Br5 I1 Rb2 V1 (space group Imm2) by r2SCAN+U+rVV10 → magnitude of the I quadrupole coupling constant 695 MHz, I NQR frequency ν$_{NQR}$ (highest line) 208 MHz
As1 Ni6 Si1 (space group P4/mmm) by DFT (r2SCAN) → width of the photon-energy range with hyperbolic dispersion 0.00 eV, mean imaginary dielectric constant ε₂ due to interband transitions at wavelengths of 800 to 2500 nm 42
Ag2 Se4 Sn1 Sr1 (space group I222) by r2SCAN+rVV10 → B/G ratio 2.83, speed of longitudinal sound waves 3.19 km s⁻¹, S-wave velocity V$_{S}$ 1.56 km s⁻¹, average sound velocity 1.76 km s⁻¹, T$_{D}$ 175 K, minimum lattice thermal conductivity κ$_{min}$ 0.40 W/m-K
As2 Se6 Sn1 Tl2 (space group P$\bar{3}$) by hybrid DFT (HSE06) → calculated VBM–CBM gap 1.13 eV [expt.: band gap 1.08 eV (powder, diffuse reflectance)]
ordered La$_{2}$In$_{0.5}$Al$_{0.5}$ (space group C2/m) by DFT (r2SCAN) → zz component of the In electric-field-gradient tensor in its principal axis system 12.7 ×10²¹ V/m², magnitude of the In quadrupole coupling constant 238 MHz, In NQR frequency ν$_{NQR}$ (highest line) 39.6 MHz, zz component of the Al electric-field-gradient tensor in its principal axis system 2.01 ×10²¹ V/m², EFG asymmetry parameter η at the Al site 0.33
F5 Mo1 O2 (space group Immm) by r2SCAN+rVV10 → magnitude of the O quadrupole coupling constant 8.82 MHz, O NQR frequency ν$_{NQR}$ (highest line) 2.64 MHz
Fe10 La1 Y1 (space group Pmmm) by DFT (r2SCAN) → zz component of the La electric-field-gradient tensor in its principal axis system 14.7 ×10²¹ V/m², EFG asymmetry parameter η at the La site 0.01, magnitude of the La quadrupole coupling constant 73.0 MHz, La NQR frequency ν$_{NQR}$ (highest line) 15.6 MHz, zz component of the Y electric-field-gradient tensor in its principal axis system 7.33 ×10²¹ V/m², EFG asymmetry parameter η at the Y site 0.11
Bi5 Ga1 Sr2 (space group I4mm) by r2SCAN+rVV10 → Bader partial charge averaged over Sr sites 1.35 e, Bader partial charge averaged over Ga sites -0.23 e, Bader partial charge averaged over Bi sites -0.49 e
LiMnNpS4 (space group C2/c) by DFT (r2SCAN) → first-neighbor distance r(Mn–S) 2.41 Å, first-neighbor distance r(Li–S) 2.44 Å, first-neighbor distance r(Np–S) 2.63 Å
Ag5Se (space group P-62m) by DFT (r2SCAN) → average Bader volume of Ag 17.5 Å³, average Bader volume of Se 21.0 Å³
ordered In$_{0.5}$Al$_{0.5}$P$_{0.75}$As$_{0.25}$ (space group R3m) by PET-OMat-S (machine-learned potential) → frequency of the lowest Γ-point optical mode (negative values denote imaginary frequencies) 39.82 cm⁻¹
Mg4 N8 Nb3 Sc1 (space group R$\bar{3}$m) by DFT (r2SCAN) (remark: metallic, and in good metals electrons carry most of the heat) → B/G ratio 1.39, speed of longitudinal sound waves 8.91 km s⁻¹, S-wave velocity V$_{S}$ 5.40 km s⁻¹, average sound velocity 5.97 km s⁻¹, T$_{D}$ 811 K, minimum lattice thermal conductivity κ$_{min}$ 2.3 W/m-K
La2Pt3AuZn4 (space group P-4m2) by DFT (r2SCAN) → real part of the dielectric constant at a wavelength of 633 nm -7.2, imaginary relative permittivity (2nk) at 633 nm 12
ordered Hf$_{0.5}$Zr$_{0.5}$Se$_{1.75}$Te$_{0.25}$ (space group Cm), at 6 GPa by r2SCAN+D3(BJ) → volume 23.0 Å³ per atom
TlSmS2 (space group R-3m), electrons by r2SCAN with spin–orbit coupling → largest ratio of power factor to scattering time at 300 K 27 ×10¹⁰ W/(m K² s), largest ratio of power factor to scattering time at 600 K 68 ×10¹⁰ W/(m K² s), largest ratio of power factor to scattering time at 900 K 110 ×10¹⁰ W/(m K² s)
Li1 Lu2 Nb1 O6 (space group R3) by SevenNet-0+D3(BJ) (machine-learned potential) → elastic stiffness c44 48.56 GPa, Poisson's ratio ν$_{H}$ in the Hill approximation 0.203, polycrystalline longitudinal sound velocity 4.182 km s⁻¹, aggregate shear-wave velocity V$_{S}$ 2.554 km s⁻¹, elastic-constant Debye temperature T$_{D}$ 362.0 K
As3 Ga1 In2 (space group I$\bar{4}$m2) by r2SCAN with spin–orbit coupling (remark: The undoped crystal's own electrons and holes change the coefficient by 10 μV/K or more up to 10¹⁹ per cm³ at 600 K and up to 10¹⁹ at 900 K, and the second set's often at heavier doping and lower temperature too. Those values, of which some even have their sign reversed, hang on the gap, and on giving electrons and holes the same relaxation time. r2SCAN usually makes a gap too narrow. HSE06 gives these bands a gap of 0.49 eV) → S (undoped, 600 K) -140 μV K⁻¹, S (undoped, 900 K) -104 μV K⁻¹
V4AuGaC2 (space group P-6m2) by DFT (r2SCAN) → plasma energy ħω_p 3.30 eV, r.m.s. Fermi speed 3.32 ×10⁵ m/s, ρ$_{0λ}$ product 15.7 ×10⁻¹⁶ Ω m², minimum unscreened plasma frequency 2.11 eV, largest principal plasma frequency 3.75 eV, ρλ product along the best axis 12.1 ×10⁻¹⁶ Ω m²
O4 Pb1 Sr3 (space group Amm2) by hybrid DFT (HSE06) → calculated VBM–CBM gap 2.68 eV
InP (100) covered by K$_{2}$PtS$_{2}$ (011), coincidence cell 2 by r2SCAN+rVV10 with HSE06 band edges → valence band offset (K$_{2}$PtS$_{2}$ relative to InP) -0.102 eV, conduction band offset (K$_{2}$PtS$_{2}$ relative to InP) 0.920 eV
O11 Rb2 Sb4 (space group C2/m) by DFT (r2SCAN) → calculated smallest direct gap including spin–orbit coupling (SOC) 2.85 eV
In1 O2 Ti4 Zn1 (space group P$\bar{6}$m2) by rVV10+U → N(E) within ~0.2 eV of E$_{F}$ 0.812 states/eV per atom
HfO$_{2}$ with a crystalline Al$_{3}$W metal gate, with 4.5 O/nm² at the interface by r2SCAN with HSE06 band edges (remark: a learned potential made the glass; doubtful) → p-type Schottky barrier height 4.369 eV
C3H9ClSi (space group P21/m), +3.6% shear strain between [001] and [010] by DFT (r2SCAN) (remark: doubtful) → hole effective mass (harmonic mean over directions) 2.194 m_0